DFT results

According to MACE-MPA-0 (machine-learned potential), trigonal Rb2SnH6 (space group P-3m1) has a G_H of 7.71 GPa, an isotropic Young's modulus in the Voigt–Reuss–Hill (VRH) scheme of 20.10 GPa, a second-order elastic constant C11 of 27.10 GPa, a second-order elastic constant C12 of 11.41 GPa, a second-order elastic constant C13 of 13.45 GPa and a second-order elastic constant C33 of 23.46 GPa.
At the r²SCAN+rVV10 level, Ag2ZrBr6 (space group R-3) shows a DOS effective mass m_d* of the conduction band of 7.8 m₀, a CB effective density of states at 300 K of 5.5e+20 cm⁻³, a ΔE to next CB of 0.16 eV, a m_h of 3.0 m₀, a DOS effective mass m*_DOS (holes) of 9.7 m₀ and an effective DOS N_v (T = 300 K) of 7.6e+20 cm⁻³.
At the r²SCAN with HSE06 band edges level, a vacant Rb site in monoclinic Rb2SbB3O8 (space group P21/c) (Wyckoff site 4e at 0.25, 0.1, 0.02, growth conditions giving the lowest defect formation energy) (remark: further charges may be stable) shows an E_form (E_F at midgap) of 0.44 eV.
According to PET-OMAD-S (machine-learned potential), cubic YZr3N4 (space group Pm-3m) has a ΔE_f of -1.94 eV atom⁻¹.
At the r²SCAN+rVV10 level, TlIn3Te5 (space group R32) (temperature: 300) shows a c-axis lattice thermal conductivity at 300 K from the Boltzmann transport equation with r2SCAN of 0.50 W/m·K.
At the r2SCAN level, Si replacing C in hexagonal Hf2PbC (space group P63/mmc) (1 of 8 replaced) shows a density of states within about 0.4 eV of the Fermi energy of 0.377 states/eV per atom.
According to r2SCAN, cubic Rb2KRhH6 (space group Fm-3m) has a calculated E_g of 3.28 eV.
According to HSE06 with spin–orbit coupling, holes in orthorhombic Ag3PO4 (space group Pmn21) has a Seebeck coefficient (1e+18 cm⁻³ doping, 600 K) of 811 uV/K, a Seebeck coefficient (1e+19 cm⁻³ doping, 600 K) of 613 uV/K, a Seebeck coefficient (1e+20 cm⁻³ doping, 600 K) of 415 uV/K and a Seebeck coefficient (1e+21 cm⁻³ doping, 600 K) of 219 uV/K.
According to r2SCAN, C15 TaBe2 has a lightness in the CIE L*a*b* color space of 76, a redness (a*) of 9, a b* value of 2 and a C* of 9.
At the r2SCAN level, tetragonal Sc2Zr8O19 (space group P-4m2) (remark: signs depend on the cell's orientation) shows an electrooptic constant r51 of -0.72 pm/V and an electrooptic constant r13 of -0.17 pm/V.
At the r2SCAN level, tetragonal Nb2RuB2 (space group P4/mnc) shows a volumetric mass density of 8.64 g/cm³, an energy above the convex hull of competing phases of 33 meV atom⁻¹, an energy of cohesion of 7.00 eV atom⁻¹ and a N(E_F) of 0.54 per eV per atom.
According to PET-OMAD-S (machine-learned potential), tetragonal Rb2TiClBr5 (space group I4mm) has a cell volume per atom of 30.7 A^3/atom.
According to MS-B86bl, tetragonal Mg2Pt9Au (space group P4/mmm) has a cell volume per atom of 15.1 A^3/atom.
According to r²SCAN+U, the monoclinic VP2O7(001) surface (space group P21) (terminated by O (out of PO2), with PO (out of PO2) and O beneath) has a specific surface energy of 0.72 J m⁻².
According to r2SCAN, hexagonal La10In3Te3 (space group P-62m) has an In-site V_zz of 4.52 ×10²¹ V/m², an EFG asymmetry parameter η at the In site of 0.72, an In quadrupolar coupling constant C_Q (absolute value) of 84.3 MHz, a highest ν_NQR(In) of 13.4 MHz, a Te-site V_zz of 3.73 ×10²¹ V/m² and an EFG asymmetry parameter η at the Te site of 0.59.
At the PBEsol level, the monoclinic CoRuP2(001) surface (space group P21/m) (5.8 Å thick film) shows a specific surface energy of 1.94 J m⁻².
At the r2SCAN level, CaFe2O4-type NaRh2O4 shows a cell volume per atom of 10.5 A^3/atom. Experimentally, it has a volume of 10.51 Å³/atom (diffraction).
At the r2SCAN level, orthorhombic NbW2Mo (space group Immm) shows a Nb 4d orbital occupancy per atom of 4.2, an occupied Nb 4d band centre relative to E_F of -2.53 eV, a W 5d orbital occupancy per atom of 4.9, an occupied W 5d band centre relative to E_F of -2.67 eV, a Mo 4d orbital occupancy per atom of 5.2 and an occupied Mo 4d band centre relative to E_F of -2.57 eV.
According to Boltzmann equation in PET-MAD, on a structure that the potential relaxed and DFT didn't, trigonal HgTe (space group P3121) (temperature: 300) has an average phonon broadening relative to mode frequency at 300 K from the BTE with a machine-learning force field of 10.36 %.
According to r²SCAN+rVV10, triclinic C11H14N4O2 (space group P1) has a mean Bader basin volume V_Bader of C of 9.3 Å3, a mean Bader basin volume V_Bader of H of 6.0 Å3, a mean Bader basin volume V_Bader of O of 13.2 Å3 and a mean Bader basin volume V_Bader of N of 14.5 Å3.
According to r²SCAN+rVV10 shifted to the HSE06 gap, orthorhombic C4N2S2BrCl (space group Pnma) has a calculated blueshift of the absorption onset from the bandgap of 0.11 eV, a photon energy at which the direct absorption coefficient reaches 10 μm⁻¹ of 2.54 eV, an absorption coefficient at 589 nm from direct transitions of 0.00 per μm and a η_max of an ideal 0.5 μm thick solar cell (direct transitions only) of 12.1 %.
According to r²SCAN+rVV10, FrRbAt2 (space group R-3m) has a formation energy relative to the convex hull of 32 meV atom⁻¹, a volumetric mass density of 5.26 g/cm³ and a formation energy E_f calculated with spin–orbit coupling (SOC) of -1.400 eV atom⁻¹.
According to HSE06, rhombohedral BaSr2Re2O9 (space group R-3m) has a calculated E_g of 0.20 eV.
At the LDA level, cubic HfTaF6 (space group Fm-3m) (remark: doubtful: a missing or small moment may come from starting with too little spin, or none) shows a cell volume per atom of 16.7 A^3/atom.